Crystal & Space group & System & Theory & Remark & Maximum zone-center phonon frequency (no LO-TO splitting) [1/cm] & experimental value \\
\hline
RbCd4P2As & R-3m, #166 & +1.5% biaxial strain in the (0001) plane & MACE-MPA-0 (machine-learned potential) & without LO-TO splitting & 244 & - \\
Sr2MnSbO6 & I4/m, #87 & - & r2SCAN+U & without LO-TO splitting & 757 & - \\
Bi24Ta2O41 & P222 & - & DFT (r2SCAN) & without LO-TO splitting & 830 & - \\
NbCu2Al & P4mm, #99 & - & MACE-MPA-0 (machine-learned potential) & without LO-TO splitting & 310 & - \\
B1 manganese(II) oxide & - & - & DFT (LDA) & without LO-TO splitting & 300 & highest zone-centre phonon = 293.6 cm⁻¹ (rhombohedrally distorted rock salt, type-II antiferromagnetic, single crystal, 4.3 K, inelastic neutron scattering) \\
Hf2GaO & R3m, #160 & on the lattice of Ti2GaO & DFT-PBEsol & without LO-TO splitting & 620 & - \\
SrMgZn2 & R-3m & on the lattice of SrMgCu2 & DFT (r2SCAN) & without LO-TO splitting & 319 & - \\
ordered LiTa0.5Nb0.5O3 & Amm2, #38 & - & AM05 & without LO-TO splitting & 878 & - \\
RbSmP4O12 & C2/c, #15 & - & DFT (r2SCAN) & without LO-TO splitting & 1353 & - \\
InGaNAs & P3m1, #156 & - & DFT-PBEsol & without LO-TO splitting & 609 & - \\
ordered Ba0.5Sr0.5AgSb & P-3m1, #164 & - & DFT (r2SCAN) & without LO-TO splitting & 149 & - \\
SrZn2F6 & C2/m, #12 & - & SevenNet-0 (machine-learned potential) & without LO-TO splitting & 441 & - \\
ordered ZnGe0.5Si0.5Sb2 & I-4, #82 & - & PET-OMAD-S+D3(BJ) (machine-learned potential) & without LO-TO splitting & 343 & - \\
Ba3FeTa2O9 & C2/m, #12 & - & r2SCAN+U & has imaginary modes; without LO-TO splitting & 813 & - \\
Pt3Cu4Al & R3m, #160 & - & DFT-PBEsol & without LO-TO splitting & 362 & - \\
Sc2Se & P4/nmm, #129 & on the lattice of Sc2S & DFT-PBEsol & without LO-TO splitting & 295 & - \\
C14H10 & P2_1, #4 & at 6 GPa & r2SCAN+D3(BJ) & without LO-TO splitting & 3280 & C14H10 (P21) at ambient pressure: highest zone-centre phonon = 3088 cm⁻¹ (295 K, Raman scattering) \\
Ba2Ti5O9 & Pmm2, #25 & - & r2SCAN+U & has imaginary modes; without LO-TO splitting & 627 & - \\
Ti6Ge2Si & P-62m, #189 & - & DFT-PBEsol & without LO-TO splitting & 470 & - \\
WMo3Se4S4 & P3m1 & - & r2SCAN+rVV10 & without LO-TO splitting & 462 & - \\
Ta2W3Ru4 & P-3m1 & - & MACE-MPA-0 (machine-learned potential) & without LO-TO splitting & 177 & - \\
AgBS2 & Cc & at 4 GPa & DFT-PBEsol & without LO-TO splitting & 941 & - \\
Be2GePbP4 & I-4 & - & DFT-PBEsol & without LO-TO splitting & 623 & - \\
CaSnO3 (calcium stannate) & R-3, #148 & - & DFT (r2SCAN) & without LO-TO splitting & 624 & - \\